When tetragonal BaCeFe2O6 (P4/mmm, no. 123) is calculated with r2SCAN, the mean density of states in a window of roughly ±0.2 eV centred on EF is 0.513 states/eV per atom and the spin polarisation of the electronic states near the Fermi level is 30.98 %. We ran r2SCAN+U on Na2Ni3(PO4)2(OH)2 (C2/m) and found that its net spin moment is 0.00 Bohr magnetons per atom. We ran r2SCAN+rVV10 on monoclinic Na2Pb3Cl8 (C2/m, no. 12) and found that its shortest Na–Cl bond length is 2.73 Å and its shortest Pb–Cl bond length is 2.80 Å. We ran r2SCAN on rhombohedral CaLa2Pt9 (R-3m, no. 166) and found that its rigidity modulus is 52.1 GPa, its E-modulus is 142 GPa, its Poisson's ratio is 0.36, its density is 15 g/cm3, its hydrostatic bulk modulus is 166 GPa and its A^U is 0.48. We ran r2SCAN on kolbeckite (ScPO4·2H2O) and found that its average volume per atom is 10.4 Å3/atom. Experiment gives ScPO4·2H2O (P21/c) a volume of 10.27 Å³/atom (293 K, diffraction). When triclinic Pb3BiNiNb3O13 (P1, no. 1) is calculated with HSE06, the theoretical energy gap is 1.89 eV. When hexagonal RhZnIn2 (P63/mmc, no. 194) is calculated with r2SCAN, the main component Vzz of the EFG tensor at In is -4.51 ×10²¹ V/m², the asymmetry parameter of the electric field gradient at In is 0.00, the magnitude of e²qQ/h at the In site is 84.2 MHz and the highest NQR transition frequency for In is 14.0 MHz. We ran r2SCAN on a neutral Sr monovacancy in orthorhombic SrPdGa3 (Cmcm, no. 63) (under strontium-rich conditions) and found that its formation energy E_f is 3.55 eV. When electrons in InP5 (Pmc21) is calculated with HSE06 + SOC, the maximum PF/τ at 300 K is 10 ×10¹⁰ W/(m K² s), the maximum PF/τ at 600 K is 25 ×10¹⁰ W/(m K² s) and the maximum PF/τ at 900 K is 38 ×10¹⁰ W/(m K² s). When PtSi on Si(111), with segregated B is calculated with r2SCAN, the interfacial energy per unit area (γ_int) is 0.92 J/m2. When cubic LaGaF6 (Fm-3m, no. 225) is calculated with r2SCAN, the bandgap (r2SCAN, SOC not included) is 7.38 eV. When Ni2(OH)3Cl (R-3m) is calculated with r2SCAN+U, the μ_O is 0.05 Bohr magnetons and the μ_Cl is 0.09 Bohr magnetons. When tetragonal K2GaH5 (P4/mmm, no. 123) (lattice parameters set to K2AlH5 values) is calculated with HISS, the lowest optical phonon frequency at Γ (imaginary shown as negative) is 58.99 cm⁻¹. When a (0001) thin film of MgAg3Zn3 (around 9 Å in thickness, indices relative to the ordered structure's axes, outermost Ag exchanged for Cu) is calculated with HSE06, the theoretical energy gap is 0.00 eV. When triclinic KPr(SO4)2 (011) (P-1, no. 2) (top layer K, then O, from the bulk band edges) is calculated with r2SCAN (remark: 4f levels left out), the surface ionization potential is 6.43 eV. When hexagonal La2O2S is calculated with r2SCANh, the ΔEf is -3.50 eV atom⁻¹. In the lab, it shows a formation enthalpy of -3.573 eV/atom (powder, average of compiled experimental values).